Task: give the experimental result for Gd6C3Cl5 (C2/m, Z = 2, diffraction).
Answer: unit-cell volume 621.2 Å³

Q: What unit-cell volume has been measured for KSnF3 (P-1, Z = 8, 293 K, diffraction)?
A: 760.2 Å³.

Q: What unit-cell volume has been measured for Th2NiB10 (Pbam, 26 atoms per cell, single crystal, single-crystal X-ray diffraction)?
A: 264 Å³.

Q: What unit-cell volume has been measured for CePt2In7 (I4/mmm, 20 atoms per cell)?
A: 457.5 Å³.

Task: give the experimental result for KCdAu3(CN)6 (P312, 17 atoms per cell, 205 K, X-ray diffraction).
Answer: unit-cell volume 332.1 Å³

Task: give the experimental result for Te (trigonal (A8), P3121, 3 atoms per cell).
Answer: unit-cell volume 102 Å³

Q: What unit-cell volume has been measured for Sr (fcc, Fm-3m, 4 atoms per cell)?
A: 227 Å³.

Q: What unit-cell volume has been measured for NaMnO2 (C2/m, Z = 2, diffraction)?
A: 85.58 Å³.

Q: What unit-cell volume has been measured for LaNi5Sn (CeNi5Sn type, P63/mmc, 28 atoms per cell)?
A: 427.8 Å³.

Q: What unit-cell volume has been measured for Na (cI2, Im-3m, 2 atoms per cell)?
A: 79.01 Å³.

Q: What unit-cell volume has been measured for Co2TiSn (Heusler, Fm-3m, Z = 4)?
A: 224.4 Å³.

Task: give the experimental result for Hg2F2 (I4/mmm, 8 atoms per cell).
Answer: unit-cell volume 146.8 Å³

Task: give the experimental result for Ce2Re3Si5 (tetragonal U2Mn3Si5-type, P4/mnc, 40 atoms per cell, 300 K, powder XRD).
Answer: unit-cell volume 677.8 Å³

Q: What unit-cell volume has been measured for VPH6NO6 (P21, 30 atoms per cell, 298 K, diffraction)?
A: 281.5 Å³.

Q: What unit-cell volume has been measured for MnO2 (P42/mnm, 6 atoms per cell, diffraction)?
A: 55.56 Å³.

Task: give the experimental result for V3P (tetragonal, P42/n, Z = 8).
Answer: unit-cell volume 419.7 Å³

Q: What unit-cell volume has been measured for Li9Ge4 (Cmcm, Z = 4, diffraction)?
A: 863.6 Å³.

Task: give the experimental result for Zn12Pt7 (Pbam, Z = 2, diffraction).
Answer: unit-cell volume 551.5 Å³

Task: give the experimental result for Y2Co17 (Th2Zn17 type, R-3m, hexagonal axes, Z = 3).
Answer: unit-cell volume 735.1 Å³

Q: What unit-cell volume has been measured for Mn3O4 (cubic spinel (β), Fd-3m, 56 atoms per cell, 1543 K)?
A: 645 Å³.

Task: give the experimental result for TiGe2 (Fddd, Z = 8, diffraction).
Answer: unit-cell volume 383.2 Å³

Q: What unit-cell volume has been measured for Rb3PbCl5 (Pnma, Z = 4, diffraction)?
A: 1140 Å³.

Task: give the experimental result for SrNiF4 (Cmc21, Z = 4, X-ray diffraction).
Answer: unit-cell volume 321.1 Å³

Q: What unit-cell volume has been measured for CeRhSi2 (orthorhombic CeNiSi2-type, Cmcm, 16 atoms per cell, Cmcm setting, powder XRD refinement)?
A: 298 Å³.

Task: give the experimental result for Mn5Ge3 (hexagonal, P63/mcm, Z = 2).
Answer: unit-cell volume 225.7 Å³

Q: What unit-cell volume has been measured for Ca2AsI (R-3m, hexagonal axes, 12 atoms per cell, diffraction)?
A: 373.2 Å³.

Q: What unit-cell volume has been measured for NdS2 (Cu2Sb type, P4/nmm, 6 atoms per cell)?
A: 129.9 Å³.

Task: give the experimental result for LaRu4Sb12 (filled skutterudite, Im-3, Z = 2, Sb flux grown).
Answer: unit-cell volume 797.6 Å³

Task: give the experimental result for AlPO4 (C2/c, Z = 24, diffraction).
Answer: unit-cell volume 3234 Å³

Task: give the experimental result for DyCrO4 (Imma, Z = 4, diffraction).
Answer: unit-cell volume 319.8 Å³

Q: What unit-cell volume has been measured for CaAl4 (D1_3, I4/mmm, 10 atoms per cell)?
A: 209.8 Å³.

Task: give the experimental result for H8C3N3O3 (P21/c, Z = 4, diffraction).
Answer: unit-cell volume 606.4 Å³